Simulation summary

Task: estimate the r2SCAN result for tetragonal Mg4CuGa (I422, no. 97) (P = 8 GPa).
Answer: cell parameter a 6.339 angstrom, cell length c 5.022 angstrom, ρ_calc 3.793 g cm⁻³, mean nearest-neighbour (NN) spacing 2.630 angstrom, minimum first-shell distance around Ga 2.511 angstrom and longest Ga bond length in the first coordination shell 2.689 angstrom

Q: What does r2SCAN give for orthorhombic TiCoSi (Pnma, no. 62) (uniaxially strained by +2% along [100])?
A: The cell parameter a is 6.221 angstrom, the b is 3.675 angstrom, the cell length c is 6.788 angstrom, the ρ_calc is 5.773 g cm⁻³, the mean nearest-neighbour (NN) spacing is 2.383 angstrom and the minimum first-shell distance around Ti is 2.616 angstrom.
Experimentally, TiCoSi (Pnma) has a = 6.1 Å (powder, Guinier X-ray diffraction, on the paper's own axes).

Task: estimate the PBEsol result for InAl2PAs2 (Imm2) (at 1 GPa).
Answer: cell parameter a 4.046 angstrom, b 12.08 angstrom, cell length c 5.711 angstrom, ρ_calc 4.160 g cm⁻³, mean nearest-neighbour (NN) spacing 2.412 angstrom and minimum first-shell distance around In 2.529 angstrom

Q: What does vdW-DF-cx give for K2WO4 (C2/m)?
A: The cell parameter a is 12.386 angstrom, the b is 6.107 angstrom, the cell length c is 7.551 angstrom and the angle β between lattice vectors a and c is 115.70 deg.
Measurements on it find a = 12.39, b = 6.105, c = 7.56 Å (crystal structure determination, on the paper's own axes).